| formula | symmetry | theory | cell volume per atom [Å³ per atom] | observed |
|---|---|---|---|---|
| NaLiThBr6 | P-31c, no. 163 | r2SCAN+rVV10 | 31 | - |
| AlNb3O6 | R-3, no. 148 | DFT-r2SCAN | 13 | - |
| CsCl-type HfRh | - | PET-MAD (a learned potential that was trained on r2SCAN), at its own relaxed structure and not DFT's | 17 | volume = 16.80 Å³/atom (diffraction) |
| CuIn5 | I4/mcm, no. 140 | DFT-r2SCAN | 23 | - |